First-principles data

1. ZrTi2Co (P4/mmm): r²SCAN E_hull 65 meV per atom, atomisation energy per atom 5.09 eV/atom, DOS(EF) 0.91 per eV per atom, Sommerfeld parameter γ from the bare DOS at EF 8.52 mJ/(mol K²), D_calc 6.15 g/cm³
2. Ti5Ru4Al (P4/mmm, tetragonal): PBEsol+DMFT electronic specific heat coefficient Cel/T 13.52 mJ/(mol K²)
3. paolovite (Pd2Sn): r²SCAN phonon contribution to the entropy (T = 50 K) 18.6 J/(mol K), phonon contribution to the entropy (T = 100 K) 50.7 J/(mol K), phonon contribution to the entropy (T = 200 K) 95.4 J/(mol K), phonon contribution to the entropy (T = 298 K) 123.9 J/(mol K), phonon contribution to the entropy (T = 600 K) 175.2 J/(mol K), phonon contribution to the entropy (T = 1000 K) 213.3 J/(mol K)
4. InAl2SbAs2 (P3m1, trigonal): GGA-PBEsol entropy at 298.15 K 201.90 J/(mol K)
5. Ti12ZnGa3 (P4/mmm, tetragonal): r²SCAN E_hull 10 meV per atom, atomisation energy per atom 4.42 eV/atom, DOS(EF) 0.89 per eV per atom, Sommerfeld parameter γ from the bare DOS at EF 33.8 mJ/(mol K²), D_calc 5.45 g/cm³
6. Cu2ScO4 (C2/c, monoclinic): r2SCAN, quasi-harmonic to first order, at constant pressure, with the electrons' part, if any CP (r²SCAN, T = 300 K) 134.4 J/(mol K)
7. ScTaCoRu (P4mm, tetragonal): r²SCAN E_hull 21 meV per atom, atomisation energy per atom 6.21 eV/atom, DOS(EF) 0.50 per eV per atom, Sommerfeld parameter γ from the bare DOS at EF 4.68 mJ/(mol K²), D_calc 10.25 g/cm³, spin-orbit-corrected formation energy per atom -0.461 eV/atom
8. MgCoGe2O6 (P-1, triclinic): r2SCAN+U constant-volume heat capacity (Cv, 50 K) 18 J/(mol K), constant-volume heat capacity (Cv, 100 K) 66 J/(mol K), constant-volume heat capacity (Cv, 200 K) 140 J/(mol K), constant-volume heat capacity (Cv, 298 K) 181 J/(mol K), constant-volume heat capacity (Cv, 600 K) 227 J/(mol K), constant-volume heat capacity (Cv, 1000 K) 241 J/(mol K)
9. amorphous 85.1SiO2·6.4Al2O3·8.5CaO: r2SCAN+rVV10 (remark: a learned potential made the glass) vibrational entropy at 300 K 1.76 k_B per atom, zero point energy EZP 101 meV per atom
10. magnesium wolframate (MgWO4) (Cmcm, orthorhombic): PET-OMAD-S (machine-learned potential) lowest zone-center optical phonon frequency (negative if imaginary) 80.81 cm^-1, average linear CTE at 300 K 14.85 10⁻⁶/K, thermodynamic Grüneisen parameter γth at 300 K 1.032, Cp at 300 K 111.96 J/(mol K), entropy at 298.15 K 118.50 J/(mol K) [measured: MgWO4 (P2/c): linear thermal expansion coefficient = 8.26 10⁻⁶/K (along b, 303 to 873 K, high-temperature powder XRD), heat capacity = 26.14 cal/(mol K) (298 K), standard entropy = 101 J/(mol K) (298 K)]
11. Ba2PrSbO6 (R-3, rhombohedral): r²SCAN constant-volume heat capacity (Cv, 50 K) 56 J/(mol K), constant-volume heat capacity (Cv, 100 K) 114 J/(mol K), constant-volume heat capacity (Cv, 200 K) 177 J/(mol K), constant-volume heat capacity (Cv, 298 K) 207 J/(mol K), constant-volume heat capacity (Cv, 600 K) 236 J/(mol K), constant-volume heat capacity (Cv, 1000 K) 244 J/(mol K)
12. TaCo2Al (Fm-3m, cubic), ε_biax = -1% in the (110) plane: PBEsol+DMFT electronic specific heat coefficient Cel/T 18.800 mJ/(mol K²)